{"formula": "SnNiCdSe4", "sg": "I-4, tetragonal", "xc": "PBEsol+DMFT", "remark": "not the ground state", "electronic heat capacity coefficient γ [mJ/(mol K²)]": 41.965}
{"formula": "SnAu14Ag", "sg": "P4/mmm, tetragonal", "xc": "r²SCAN", "energy above hull [meV/atom]": 21, "cohesive energy [eV/atom]": 3.39, "states at Fermi level [per eV per atom]": 0.34, "unenhanced Sommerfeld coefficient [mJ/(mol K²)]": 12.8, "density [g/cm³]": 17.36, "formation energy with spin-orbit coupling [eV/atom]": -0.008}
{"formula": "Co3Zr2Ge", "sg": "R-3m, rhombohedral", "xc": "r²SCAN", "energy above hull [meV/atom]": 119, "cohesive energy [eV/atom]": 5.26, "states at Fermi level [per eV per atom]": 0.62, "unenhanced Sommerfeld coefficient [mJ/(mol K²)]": 8.76, "density [g/cm³]": 8.52}
{"formula": "MnTiH4", "sg": "P4/mmm, tetragonal", "xc": "r²SCAN, harmonic, at constant volume", "harmonic heat capacity at 298 K by r2SCAN [J/(mol K)]": 59.4}
{"formula": "WC-type molybdenum mononitride (MoN)", "case": "+3.6% shear strain between [11-20] and [0001]", "xc": "PBEsol+DMFT", "electronic heat capacity coefficient γ [mJ/(mol K²)]": 3.070}
{"formula": "t-lanthanum vanadate (LaVO4)", "measured": "LaVO4 (P21/c): linear thermal expansion coefficient = 9.74 10⁻⁶/K (303 to 1173 K, high-temperature powder XRD)", "xc": "GGA-PBEsol", "mean linear thermal expansion coefficient at 300 K [10⁻⁶/K]": 3.347, "mean Grüneisen parameter at 300 K": 0.535, "heat capacity at constant pressure at 300 K [J/(mol K)]": 114.00, "entropy at 298.15 K [J/(mol K)]": 127.50}
{"formula": "SnWV6", "sg": "Pm-3, cubic", "xc": "PBEsol+DMFT", "electronic heat capacity coefficient γ [mJ/(mol K²)]": 18.784}
{"formula": "Ni3K2F8", "sg": "C2/m, monoclinic", "xc": "r²SCAN+U", "vibrational entropy (50 K) [J/(mol K)]": 25, "vibrational entropy (100 K) [J/(mol K)]": 88, "vibrational entropy (200 K) [J/(mol K)]": 222, "vibrational entropy (298 K) [J/(mol K)]": 326, "vibrational entropy (600 K) [J/(mol K)]": 537, "vibrational entropy (1000 K) [J/(mol K)]": 698}